Task: estimate the r²SCAN result for double perovskite Sr2ScTaO6 (P21/c, No. 14).
Answer: magnetization M 0.00 Bohr magnetons per atom

Task: estimate the PET-MAD-S 1.6 (machine-learned potential) result for cubic KNa2Sb (Fm-3m, No. 225) (under 3 GPa).
Answer: volume per atom 25.4 Å^3/atom

Task: estimate the r²SCAN result for tetragonal LiNiH (P4/mmm, No. 123).
Answer: computed VBM–CBM gap 0.00 eV

Task: estimate the GGA-PBE result for cubic germania (I4132, No. 214).
Answer: ρ_calc 1.79 g/cm³, E_compound − E_competing phases 115 meV per atom and atomisation energy per atom 4.80 eV/atom
Measurements on GeO2 (phase not stated) find a cohesive energy of 5.01 eV per atom (heats of formation). Measurements on GeO2 (α) find a density of 6.239 g/cm³.

Q: What does HSE give for zircon-type lutetium phosphate?
A: The computed minimum vertical gap between the valence and conduction bands is 7.99 eV, the ρ_calc is 6.46 g/cm³ and the E_compound − E_competing phases is -171 meV per atom.
In the lab, LuPO4 (I41/amd) shows a band gap of 8.3 eV and a density of 6.5 g/cm³ (single crystal, Ce-activated).

Q: What does GGA-PBEsol give for ScInN2 (P3m1) (remark: without LO-TO splitting)?
A: The highest optical phonon frequency at Γ is 560 cm⁻¹.

Task: estimate the HSE result for RhAs2 (P21/c).
Answer: computed minimum vertical gap between the valence and conduction bands 0.76 eV
Measurements on RhAs2 (P21/c) find an optical gap of 1.15 eV (powder, 298 K, diffuse reflectance).

Task: estimate the r²SCAN result for cubic PtZnGa (F-43m, No. 216).
Answer: ρ_calc 10.61 g/cm³, E_compound − E_competing phases 35 meV per atom, atomisation energy per atom 3.87 eV/atom and electronic DOS g(E_F) 0.37 per eV per atom

Task: estimate the r2SCAN+rVV10 result for rhombohedral LiCdAlF6 (R-3, No. 148).
Answer: magnetization M 0.00 Bohr magnetons per atom

Q: What does GGA-PBEsol give for hexagonal silver aluminate (P63/mmc, No. 194) (under 8 GPa)?
A: The volume change is -4.238 %.

Task: estimate the WC result for rock-salt SrS (Fm-3m) (+2% uniaxial strain along [001]).
Answer: computed lowest direct bandgap 2.895 eV
In experiments on unstrained SrS (NaCl type, Fm-3m), the smallest direct gap is 4.83 eV (single crystal, 2 K, direct gap at X point).

Task: estimate the r2SCAN+rVV10 result for HgSn2Br6 (C2/m).
Answer: frequency of the lowest Γ-point optical mode 24 cm⁻¹, highest Γ-point phonon frequency including LO–TO splitting 179 cm⁻¹ and mean wavenumber of the polar vibrational modes 40 cm⁻¹

Q: What does r2SCAN+rVV10 give for TaNb3S2 (P4mm)?
A: The magnetization M is 0.00 Bohr magnetons per atom.

Task: estimate the phonons alone in PBEsol, at 300 K result for tetragonal YNi2P2 (I4/mmm, No. 139).
Answer: electron MFP at 300 K 10.6 nm

Q: What does r2SCAN+rVV10 give for rhombohedral Bi2MnTe3I2 (R-3m, No. 166)?
A: The ρ_calc is 6.56 g/cm³, the E_compound − E_competing phases is 15 meV per atom and the atomisation energy per atom is 2.83 eV/atom.

Q: What does GGA-PBEsol give for B1 rubidium fluoride (remark: without LO-TO splitting)?
A: The highest optical phonon frequency at Γ is 150 cm⁻¹.
Experiment gives it a highest zone-centre phonon of 156 cm⁻¹ (far-infrared reflection).